At the PET-OMat-S (machine-learned potential) level, Hf2Mo in I4/mmm shows a volume of 20 Å³ per atom.

At the SevenNet-0 (machine-learned potential) level, Sr3HfFe2O9 in P-3m1 shows a volume of 13 Å³ per atom.

At the r²SCAN+U level, Cu3MoO5(SO4) in Pnma shows a volume of 12 Å³ per atom.

According to DFT-r2SCAN, Rb5TcO4F2 in Amm2 has a volume of 22 Å³ per atom.

At the DFT-r2SCAN level, CaLa in P4/nmm shows a volume of 41 Å³ per atom.

According to PET-MAD-S 1.6 (machine-learned potential), NbPt2 in Immm (-0.8% (001) biaxial strain) has a volume of 16 Å³ per atom. In experiments on unstrained NbPt2 (Immm), the volume is 15.60 Å³/atom (diffraction).

At the r²SCAN+rVV10 level, C14H16N2OS in P21 shows a volume of 10 Å³ per atom.

At the r²SCANh level, Cu2InGaTe4 in I-42m shows a volume of 29 Å³ per atom.

According to DFT (LDA), chalcopyrite magnesium germanium phosphide has a volume of 21 Å³ per atom.

According to DFT-r2SCAN, lanthanum copper oxysulfide in P4/nmm has a volume of 17 Å³ per atom. In experiments on it, the volume is 17.00 Å³/atom (diffraction).

At the r²SCAN+rVV10 level, BiIn3S6 in C2/m shows a volume of 24 Å³ per atom.

At the DFT-r2SCAN level, AgTeS2 in Pmn21 shows a volume of 25 Å³ per atom.

According to HSE03, Sc3Pd2Ni in P4/mmm has a volume of 17 Å³ per atom.

According to r²SCANh, K2Mn(SO4)2·2H2O in P-1 has a volume of 12 Å³ per atom. Experimentally, it has a volume of 11.94 Å³/atom (diffraction).

According to DFT-r2SCAN, Sr2MgPd3Ge4 in P-4m2 has a volume of 20 Å³ per atom.

At the DFT-r2SCAN level, ordered Zr2Si0.5Ge0.5 in P4/nbm (SL with (m, n) = (1, 1)) shows a volume of 20 Å³ per atom.